DFT results

Task: estimate the HSE06 hybrid DFT result for ordered Rb0.5Na2.5As (space group Immm, orthorhombic) (-0.5% biaxial strain in the (010) plane).
Answer: length of lattice vector a 4.964 Å, cell length b 8.961 Å, lattice parameter c 11.42 Å, crystallographic density D_x 2.289 g/cm³, average nearest-neighbor distance 3.020 Å and distance from rubidium to the closest atom in its first coordination shell 3.798 Å

Task: estimate the vdW-DF3-opt2 result for Na2Ti6O13 (space group C2/m).
Answer: length of lattice vector a 15.090 Å, cell length b 3.734 Å, lattice parameter c 9.209 Å and unit cell parameter beta 98.79 deg

Task: estimate the DFT (PBE) result for KV2O13I3 (space group Ima2, orthorhombic).
Answer: length of lattice vector a 13.895 Å, cell length b 10.642 Å and lattice parameter c 8.241 Å
Experiment gives it a = 14.136, b = 10.201, c = 8.064 Å (293 K, diffraction, on the paper's own axes).

Q: What does r2SCAN meta-GGA give for MoV5 (space group Cmmm, orthorhombic)?
A: The length of lattice vector a is 4.240 Å, the cell length b is 12.80 Å, the lattice parameter c is 3.013 Å, the crystallographic density D_x is 7.123 g/cm³, the average nearest-neighbor distance is 2.565 Å and the average distance from V to its 8 nearest neighbors is 2.606 Å.

Task: estimate the DFT (PBEsol) result for BaSr5Mg2Ag4 (space group I4/mmm).
Answer: length of lattice vector a 5.552 Å, lattice parameter c 24.23 Å, crystallographic density D_x 4.693 g/cm³ and average nearest-neighbor distance 3.367 Å

Q: What does r2SCAN meta-GGA give for IrCoLuGe2 (space group I-4m2, tetragonal) (+1.5% biaxial strain in the (001) plane)?
A: The length of lattice vector a is 4.052 Å, the lattice parameter c is 10.04 Å, the crystallographic density D_x is 11.51 g/cm³, the average nearest-neighbor distance is 2.541 Å, the distance from cobalt to the closest atom in its first coordination shell is 2.397 Å and the maximum distance from Co to its first-shell neighbors is 2.397 Å.

Task: estimate the HSE06+D3 result for C5FeO5 (space group C2/c, monoclinic).
Answer: length of lattice vector a 11.71 Å, cell length b 6.751 Å, lattice parameter c 9.308 Å, crystallographic density D_x 1.860 g/cm³, average nearest-neighbor distance 1.202 Å and cell angle beta (conventional cell) 108.1 deg
Experiment gives it a = 11.71, b = 6.8, c = 9.28 Å (X-ray diffraction, on the paper's own axes).

Q: What does r2SCAN meta-GGA give for ordered In0.375Ga0.5Al0.125N (space group R3m, rhombohedral)?
A: The length of lattice vector a is 3.294 Å and the lattice parameter c is 65.28 Å.

Q: What does r2SCAN meta-GGA give for AgPdO3 (space group Cmmm, orthorhombic)?
A: The length of lattice vector a is 7.266 Å, the cell length b is 10.45 Å and the lattice parameter c is 3.099 Å.

Task: estimate the HSE06 hybrid DFT result for Cl substituting for O (ClO) (site 3 of 4) in shortite Ca2Na2C3O9 (11.1% Cl).
Answer: length of lattice vector a 5.051 Å, cell length b 12.82 Å, lattice parameter c 7.724 Å, mean dopant–nearest-neighbour distance 2.705 Å and change in average atomic volume 22.43 %

Task: estimate the r2SCAN+D3(BJ) result for C13H9NSe (space group P212121, orthorhombic).
Answer: length of lattice vector a 5.797 Å, cell length b 8.732 Å, lattice parameter c 19.88 Å, crystallographic density D_x 1.704 g/cm³, average nearest-neighbor distance 1.175 Å and distance from carbon to the closest atom in its first coordination shell 1.081 Å
When C13H9NSe (P212121) is measured, a = 5.888, b = 8.761, c = 20.308 Å (163 K, diffraction, on the paper's own axes).

Task: estimate the MS2 result for SnCdTl2Se4 (space group I-42m, tetragonal).
Answer: length of lattice vector a 8.068 Å and lattice parameter c 6.878 Å
Experiment gives SnCdTl2Se4 (I-42m) a = 8.049, c = 6.857 Å (polycrystal, powder X-ray diffraction).